Formula; Symmetry; System; measured; Functional; Remark; Bulk modulus B_0 [GPa]
MgAgZn4; F-43m; -; -; r²SCAN; -; 88
N1 Te1; Cmcm, orthorhombic; started as Cmcm; -; LDA; -; 49
CoNiAs4; P2/m; -; -; r²SCAN; -; 133
galaxite (MnAl2O4); -; -; bulk modulus 200 GPa (single crystal, Brillouin scattering); PBE+U; -; 178
H1 O8 Sr9; I4/mmm, tetragonal; -; -; r²SCAN+rVV10; -; 88
Cs1 La2 Li1 O4; Cmcm, orthorhombic; -; -; r²SCAN; -; 79
Mg2Cu3Be; P63/mmc; -; -; r²SCAN; -; 101
Mn2Fe8O5(PO4)5; C2/c; -; -; r²SCAN+U; -; 154
NdMg5Ni; Cmcm; -; -; r²SCAN; -; 49
ordered HgS0.75Se0.25; P-4m2, tetragonal; -; -; N12; -; 53
Cr1 Rh2 Zn1; Fm-3m, cubic; -; -; r²SCAN; -; 200
Cr4 Pd1 Rh1; F-43m, cubic; -; -; r²SCAN; -; 118
Nb3Mn3N; I41md; -; -; r²SCAN; -; 156
As1 Nd4 Te3; Cmmm, orthorhombic; -; -; PBEsol; -; 67
Ge3 Ir1 V12; Pmmm, orthorhombic; -; -; r²SCAN; -; 211
Na1 O6 V3; P21/c, monoclinic; -; -; r²SCAN; -; 159
Co1 Sn2; I4/mcm, tetragonal; -; -; r²SCAN+rVV10; -; 112
As2 Mg2 Zn1; P3m1, trigonal; -; -; r²SCAN; -; 63
Hf1 Mn2 Zn3; P4/mmm, tetragonal; -; -; r²SCAN; not the ground state; 97
As8 Ca1 Ge4 Mg3; P-4, tetragonal; -; -; r²SCAN+rVV10; -; 56
Ca1 N2 Ti1; Cmc21, orthorhombic; -; -; r²SCAN; -; 115
Al1 As1 Ba2 Sn1; P21/m, monoclinic; -; -; r²SCAN; -; 30
La3 O12 Sb5; I-43m, cubic; -; -; r²SCAN; -; 58
Rh1 Y3 Zn8; R3m, rhombohedral; -; -; r²SCAN; -; 81
Hf5 Y1; P-62m, hexagonal; -; -; r²SCAN; -; 93
F4 Mn1 Sn1; P-1, triclinic; -; -; r²SCAN+U; -; 25
Ca2 Ge3 Ir4 Ti1; P-4m2, tetragonal; -; -; r²SCAN; -; 146
AgGaO2; Pna21; -; AgGaO2 (delafossite, R-3m): bulk modulus 172 GPa (powder, high-pressure X-ray diffraction); r²SCAN; -; 113
P2 Rh7 Y3; Cmmm, orthorhombic; -; -; r²SCAN; -; 168
Cs1 I3 Pb1; P4/mbm, tetragonal; -; Cs1 I3 Pb1 (orthorhombic Pnma): bulk modulus 27.7 GPa (298 K, synchrotron XRD); PET-MAD-S 1.6 (machine-learned potential); -; 16
RbCrUO6(OH)·H2O; P21/c; -; -; r²SCAN; -; 19
Ga1 Ni1 Y2; P21/m, monoclinic; -; -; r²SCAN; -; 70